Computed values

With HSE06, we obtain for Gd4VO4Se4 in C2/m a computed minimum direct band gap of 1.88 eV.
With r2SCAN0, we obtain for orthorhombic SrSn2Se4 in Fdd2 (on the r2SCAN+rVV10 structure) (remark: it relaxed far from the starting structure) a computed minimum direct band gap of 2.70 eV.
With B3LYP, we obtain for scheelite-type CaMoO4 in I41/a (on the r2SCAN structure) a computed minimum direct band gap of 5.21 eV. In the lab, it shows a band gap of 3.87 eV (powder, optical band gap).
With GW (G₀W₀@r2SCAN), we obtain for monoclinic CdZn2Te3 in Cc a computed minimum direct band gap of 2.22 eV, a renormalisation factor Z at the valence-band maximum of 0.78, a quasiparticle weight at the conduction band minimum of 0.80, a computed band gap in the presence of spin-orbit coupling of 1.96 eV and a computed lowest direct energy gap with spin–orbit effects of 1.96 eV.
With HSE06, we obtain for Cs2ZnNiF6 in R-3m a computed minimum direct band gap of 6.23 eV.
Calculations on tetragonal AuInTe2 in I-42m with r2SCAN+rVV10 yield a computed minimum direct band gap of 1.47 eV and a computed band gap in the presence of spin-orbit coupling of 1.33 eV.
With r2SCAN+U, we obtain for PbVO(PO4) in P-1 a computed minimum direct band gap of 1.56 eV and a computed band gap in the presence of spin-orbit coupling of 1.49 eV.
With HSE06, we obtain for monoclinic Tl2CeBiSe4 in P2/m a computed minimum direct band gap of 1.50 eV.